{"formula": "Ni3Cu", "sg": "P-6m2", "xc": "DFT (r2SCAN)", "K0 [GPa]": 195}
{"formula": "In2SeS", "sg": "P2/m", "xc": "DFT (LDA)", "remark": "doubtful: it relaxed to a cell whose proportions differ from the given one's by over 8%", "heat of formation [eV per atom]": -0.54}
{"formula": "PdAu5Bi4", "sg": "I4", "xc": "DFT (r2SCAN)", "Vzz(Pd) [×10²¹ V/m²]": -5.22, "EFG asymmetry parameter η at the Pd site": 0.00, "magnitude of CQ(Pd) [MHz]": 83.3, "highest Pd NQR frequency [MHz]": 25.0, "Vzz(Bi) [×10²¹ V/m²]": 13.6, "EFG asymmetry parameter η at the Bi site": 0.25}
{"formula": "Pt7Zn12", "sg": "Pbam", "xc": "DFT (r2SCAN)", "bare intraband plasma frequency ħω_p [eV]": 5.85, "smallest principal Drude plasma energy ħω_p [eV]": 5.63, "ħω of the lowest plasmon [eV]": 14.30, "localized surface plasmon resonance quality factor −ε1/ε2 at 633 nm": 0.59, "solar absorptivity of the opaque material [%]": 35}
{"formula": "PbSnO3/SrTi0.25Hf0.75O3 heterojunction (substrate: PbSnO3(001))", "xc": "a dielectric-dependent hybrid+SOC", "valence band lineup (PbSnO3 measured from SrTi0.25Hf0.75O3) [eV]": 0.868, "theoretical bandgap of PbSnO3 [eV]": 3.003, "theoretical bandgap of SrTi0.25Hf0.75O3 [eV]": 4.819}
{"formula": "MgHgSi2As4", "sg": "I-4", "xc": "DFT (r2SCAN)", "shear elastic modulus [GPa]": 34, "E [GPa]": 86}
{"formula": "ordered Cs0.4Rb0.6F", "sg": "C2/m", "xc": "hybrid DFT (HSE06)", "theoretical bandgap [eV]": 7.18}
{"formula": "NiRuSbO6", "sg": "P-31c", "xc": "r2SCAN+U", "minimum Ru–O interatomic distance [Å]": 1.95, "minimum Sb–O interatomic distance [Å]": 1.99, "minimum Ni–O interatomic distance [Å]": 2.12}
{"formula": "Zr2Al3C4", "sg": "P63/mmc", "xc": "DFT (r2SCAN)", "average Bader volume of Zr [Å^3]": 11.8, "average Bader volume of Al [Å^3]": 4.2, "average Bader volume of C [Å^3]": 17.9}
{"formula": "alpha-TiCr2", "xc": "optB88-vdW", "volume per atom [Å3/atom]": 13.2, "experiment": "TiCr2 (P63/mmc): volume 14.05 Å³/atom (diffraction)"}
{"formula": "Zr2TiSnS8", "sg": "P2/m", "case": "nitrogen replacing sulfur (N_S) (site 2 of 4), on 1 of 16 sublattice sites", "xc": "r2SCAN+D3(BJ)", "ΔE_sub [eV]": 2.03}
{"formula": "Y8AgGe3Te4", "sg": "R-3m", "xc": "r2SCAN+rVV10", "imaginary part of the interband dielectric function at 0.5 eV": 31, "imaginary part of the interband dielectric function at 0.75 eV": 12, "imaginary part of the interband dielectric function at 1 eV": 14, "imaginary part of the interband dielectric function at 1.25 eV": 11, "imaginary part of the interband dielectric function at 1.5 eV": 10, "imaginary part of the interband dielectric function at 2 eV": 11}
{"formula": "YRhBi", "sg": "P-62m", "xc": "DFT (r2SCAN)", "minimum Rh–Bi interatomic distance [Å]": 2.83, "minimum Y–Rh interatomic distance [Å]": 3.03}
{"formula": "Ni3ZrO5", "sg": "P3", "xc": "r2SCAN+U", "magnetization M [μB/atom]": 0.00}
{"formula": "CH3N3O2Se", "sg": "P-1", "xc": "rVV10", "volume per atom [Å3/atom]": 11.8}
{"formula": "Sc4Zr2Si3B3Se3", "sg": "P-62m", "xc": "DFT (r2SCAN)", "magnetization M [μB/atom]": 0.00}
{"formula": "B1 zirconium(III) nitride", "case": "-1.2% uniaxial deformation along [001]", "xc": "DFT (r2SCAN)", "phonon-limited basal-plane resistivity at room temperature [uOhm cm]": 14.70, "phonon-limited electrical resistivity ρc at room temperature [uOhm cm]": 12.64, "EPC constant λ": 0.830, "electron mean free path λ (300 K) [nm]": 4.915, "experiment": "unstrained ZrN (Fm-3m): electron–phonon coupling constant 0.67; unstrained ZrN (fcc, Fm-3m): resistivity 21 μΩ cm; unstrained ZrN (rock-salt, Fm-3m): resistivity 13.6 μΩ cm (bulk, approximate)"}
{"formula": "LaY2In9", "sg": "P4/mmm", "xc": "DFT (r2SCAN)", "Vzz(La) [×10²¹ V/m²]": 2.75, "EFG asymmetry parameter η at the La site": 0.00, "magnitude of CQ(La) [MHz]": 13.7, "highest La NQR frequency [MHz]": 2.94, "Vzz(Y) [×10²¹ V/m²]": -0.87, "EFG asymmetry parameter η at the Y site": 0.00}
{"formula": "Cu2MnGa", "sg": "Fm-3m", "xc": "r2SCAN-L", "mean density of states in a window of roughly ±0.2 eV centred on EF [states/eV per atom]": 0.318, "mean magnitude of the group velocity on the Fermi surface [10⁵ m/s]": 7.916, "spin polarization around the Fermi energy [%]": -2.20, "max. atomic spin moment ms [μB]": 3.687}
{"formula": "AgPdCl6", "sg": "C2/c", "xc": "r2SCAN+rVV10", "m*h (21° off [10−1]) [m0]": 0.93, "m*h (9° off [101]) [m0]": 7.6, "hole eff. mass (b direction) [m0]": 9.7}
{"formula": "InGa6P5As2", "sg": "R3m", "case": "-1.5% uniaxial deformation along [11-20]", "xc": "DFT-PBEsol", "remark": "without LO-TO splitting", "highest optical phonon frequency at Γ [cm⁻¹]": 376}
{"formula": "ZrAu", "sg": "P4/nmm", "xc": "DFT (r2SCAN)", "perceptual lightness L*": 79, "CIE a*": -2, "b*": -2, "C* value in CIELAB color space": 3}
{"formula": "BaCu4As2", "sg": "R-3m", "xc": "r2SCAN+SOC", "remark": "The undoped crystal's own electrons and holes change the coefficient by 10 μV/K or more up to 10²¹ per cm³ at 300 K, up to 10²¹ at 600 K and up to 10²¹ at 900 K, and the second set's often at heavier doping and lower temperature too. Those values, of which some even have their sign reversed, hang on the overlap, and on giving electrons and holes the same relaxation time. r2SCAN can close a real gap", "undoped a-axis Seebeck coefficient at 900 K [uV/K]": 13, "Seebeck coefficient along c at zero doping and T = 300 K [uV/K]": -19, "Seebeck coefficient along c at zero doping and T = 600 K [uV/K]": -38, "Seebeck coefficient along c at zero doping and T = 900 K [uV/K]": -53}
{"formula": "RbLuFeO3", "sg": "Cmcm", "xc": "r2SCAN+U", "hull distance [meV per atom]": 198, "crystallographic density Dx [g/cc]": 6.03}
{"formula": "Ca3ZnO4", "sg": "Pmn21", "xc": "DFT (r2SCAN)", "conduction-band effective mass [m0]": 0.43}
{"formula": "Ba2TiSe4", "sg": "P21/m", "case": "T/K = 600", "xc": "r2SCAN+rVV10", "phonon thermal conductivity [W/m-K]": 0.47, "isotope-pure lattice thermal conductivity (LTC) [W/m-K]": 0.48, "κph with boundary scattering for 100 nm grains [W/m-K]": 0.43, "lattice contribution to the thermal diffusivity [mm²/s]": 0.36, "constant-volume heat capacity [MJ/(m³ K)]": 1.32, "anharmonic phonon linewidth as a percentage of phonon frequency (weighted by heat capacity)": 7.8}
{"formula": "Ru4CuAl5", "sg": "P4/mmm", "xc": "optB88-vdW", "mean density of states in a window of roughly ±0.2 eV centred on EF [states/eV per atom]": 0.571}
{"formula": "Tl2CeO2F2", "sg": "I4/mmm", "xc": "DFT (r2SCAN)", "volume per atom [Å3/atom]": 19.7}
{"formula": "PS5Cl", "sg": "P1", "xc": "r2SCAN+rVV10", "hull distance [meV per atom]": 30, "atomization energy per atom [eV per atom]": 3.12, "crystallographic density Dx [g/cc]": 2.05}
{"formula": "amorphous Al2SiO5", "case": "electrons trapped by the film itself, mean over sites", "xc": "hybrid DFT (HSE06)", "remark": "this method failed its lab check; a learned potential made the glass; HSE06 spreads holes too much in silica; often metastable", "ε(0/-1) − Ev [eV]": 5.71, "Ec − ε(0/-1) [eV]": 0.03}
{"formula": "ordered Hf3.5Zr0.5N3", "sg": "Pm", "case": "neutral oxygen in an interstitial position (O_i), pure-element reservoirs, 28-atom supercell", "xc": "DFT-PBEsol", "ΔEf [eV]": -4.96}
{"formula": "Al2O3-GeO2-SrO glass (molar ratio 36.1:49:15)", "xc": "r2SCAN+rVV10", "remark": "a learned potential made the glass", "dens. [g/cc]": 3.854, "E [GPa]": 98.214, "average cation CN": 4.846, "bond length averaged over all bonds [Å]": 1.945, "energy of formation [eV per atom]": -2.637}